With PBEsol, we obtain for B2 PdCu a directionally averaged linear coefficient of thermal expansion (CTE) at 300 K of 12.01 ×10⁻⁶ K⁻¹, a mean Gruneisen parameter ⟨γ⟩ (300 K) of 2.165, a Cp (300 K) of 49.30 J/(mol K) and a S(298.15 K) of 69.42 J/(mol K). With PET-OMAD-S (machine-learned potential), we obtain for B2 NiAl [Pm-3m] a directionally averaged linear coefficient of thermal expansion (CTE) at 300 K of 14.29 ×10⁻⁶ K⁻¹, a mean Gruneisen parameter ⟨γ⟩ (300 K) of 2.108, a Cp (300 K) of 45.96 J/(mol K) and a S(298.15 K) of 52.84 J/(mol K). In the lab, it shows a linear thermal expansion coefficient of 15 10⁻⁶/K, a heat capacity of 45.9 J/(mol K) (300 K) and a standard entropy of 54.1 J/(mol K) (cubic, 298 K). With PET-OMAD-S (machine-learned potential), we obtain for CoPd2Al3 [P-3m1] a directionally averaged linear coefficient of thermal expansion (CTE) at 300 K of 13.04 ×10⁻⁶ K⁻¹, a mean Gruneisen parameter ⟨γ⟩ (300 K) of 2.234, a Cp (300 K) of 140.10 J/(mol K) and a S(298.15 K) of 178.62 J/(mol K). Calculations on B2 ruthenium monoaluminide (RuAl) [Pm-3m] with r2SCAN yield a directionally averaged linear coefficient of thermal expansion (CTE) at 300 K of 7.667 ×10⁻⁶ K⁻¹, a mean Gruneisen parameter ⟨γ⟩ (300 K) of 1.813, a Cp (300 K) of 45.80 J/(mol K) and a S(298.15 K) of 50.20 J/(mol K).